Simulation summary

Calculations on H substituting for O (3-fold site) in LuSeO3F (space group P21/m) (1 in 12) with HISS (remark: doubtful: differences from other cells or methods may come from unequal k-meshes, smearings or other settings) yield a maximum spin magnetic moment on a single atom of 0.188 μ_B.
Calculations on CaMn3SiGe3O12 (space group R-3) with PBE0 (remark: not the ground state) yield a maximum spin magnetic moment on a single atom of 4.596 μ_B.
With r²SCAN, we obtain for a substitutional molybdenum impurity at the silicon site in BaSiP2O8 (space group C2/m) (1/4 substitution) (remark: doubtful) a maximum spin magnetic moment on a single atom of 1.207 μ_B.
Calculations on HfVSn2S8 (space group P3m1) (spins alternating (10-10) planes) with HSE06+D3(BJ) yield a maximum spin magnetic moment on a single atom of 1.074 μ_B and a total energy referenced to the ferromagnetically initialised calculation of -35.50 meV per V atom.
With r²SCAN+rVV10, we obtain for the (110) surface plane of Ti-Mn-Ir-Sn compound TiMnIrSn (space group F-43m) (film thickness 8.7 Å) (remark: doubtful) a maximum spin magnetic moment on a single atom of 4.241 μ_B.
Calculations on Ni2Cl5F3 (space group Cm) (using the Pd2Cl5F3 cell parameters) with HSE06 yield a maximum spin magnetic moment on a single atom of 1.655 μ_B.
With optB88-vdW, we obtain for angelellite (Fe4As2O11) (remark: not the ground state) a maximum spin magnetic moment on a single atom of 3.947 μ_B. In experiments on Fe4As2O11 (P-1), the ordered moment is 4.37 μB (for Fe, neutron powder diffraction).
With r²SCAN, we obtain for chromium dibromide (001) (space group P42/mnm) (film thickness 7.5 Å) a maximum spin magnetic moment on a single atom of 3.937 μ_B.
With vdW-DF2, we obtain for a 2D sheet of lithium rhenium bromide Li2ReBr6 (space group P-31m) (2 monolayers) (remark: not the ground state) a maximum spin magnetic moment on a single atom of 2.395 μ_B.
With WC, we obtain for the platinum copper fluoride PtCuF4 (space group C2/m) (using the PtAgF4 cell parameters) (remark: doubtful: the smearing may have much effect on the result) a maximum spin magnetic moment on a single atom of 0.000 μ_B.
With r²SCAN, we obtain for V3Se4 (space group P-1) (-0.75% uniaxial strain along [001]) (remark: doubtful: it relaxed to a cell whose proportions differ from the given one's by over 8%) a maximum spin magnetic moment on a single atom of 2.368 μ_B, a strain energy per atom of 0.505 meV/atom and a uniaxial stress σ (positive in tension) of -0.981 GPa.
With r²SCAN+rVV10, we obtain for La6Ni2In2SbS13 (space group P3) (remark: not the ground state) a maximum spin magnetic moment on a single atom of 1.410 μ_B.
Calculations on the (0001) surface of MnCo3 (space group R-3m) (15.8 Å film) with HSE06 (remark: doubtful: the result may owe much to the strain of another method's geometry) yield a maximum spin magnetic moment on a single atom of 3.887 μ_B.
With r²SCAN, we obtain for the magnesium chromium tantalum nitride Mg2CrTaN4 (space group P2/m) a maximum spin magnetic moment on a single atom of 2.685 μ_B.
With HSE06, we obtain for a 2D sheet of chromium thiochloride (two monolayers in the same orientation, chlorine above chlorine) a maximum spin magnetic moment on a single atom of 2.992 μ_B.
With HISS, we obtain for the (110) surface plane of potassium nickel oxide K2NiO2 (space group I4/mmm) (film thickness 11.1 Å) a maximum spin magnetic moment on a single atom of 1.516 μ_B.
With r²SCAN, we obtain for RbKMoCl4Br2 (space group C2) (+2.4% [001] uniaxial strain) a maximum spin magnetic moment on a single atom of 1.501 μ_B, a strain energy per atom of 0.810 meV/atom and a uniaxial stress σ (positive in tension) of 0.354 GPa.
With HSE06, we obtain for the barium cerium cobalt oxide BaCeCo2O6 (space group P4/mmm) (remark: doubtful) a maximum spin magnetic moment on a single atom of 0.006 μ_B.
With TASK, we obtain for copper(I) chromite (space group Cmcm) a maximum spin magnetic moment on a single atom of 3.011 μ_B. Experimentally, CuCrO2 (R-3m) has an ordered moment of 2.8 μB (for Cr, give or take 0.2, the largest moment of an elliptical helix, at 5 K, by neutron diffraction, on a single crystal).
Calculations on Mg3VO4 (space group P2/c) with WC yield a maximum spin magnetic moment on a single atom of 1.970 μ_B.
With mBEEF, we obtain for the hafnium tantalum molybdenum sulfide HfTaMoS6 (space group R3) a maximum spin magnetic moment on a single atom of 2.135 μ_B.
With LAK, we obtain for the francium manganese iodide Fr2MnI6 (space group Fm-3m) a maximum spin magnetic moment on a single atom of 3.689 μ_B.
With rev-vdW-DF2+SOC, we obtain for the barium strontium nickel oxide BaSrNi2O6 (space group Fm-3m) a maximum spin magnetic moment on a single atom of 0.418 μ_B and a magnitude of the largest atomic orbital magnetic moment of 0.062 μ_B.
Calculations on manganese monoxide (space group Cmc21) ((001) biaxial strain, ε = -1%) with LDA+U yield a maximum spin magnetic moment on a single atom of 4.447 μ_B, a strain energy per atom of 1.122 meV/atom and an average in-plane stress (σxx + σyy)/2 (tensile > 0) of -1.300 GPa. Experiment gives unstrained MnO (Fm-3m) an ordered moment of 5 μB (for Mn, neutron diffraction).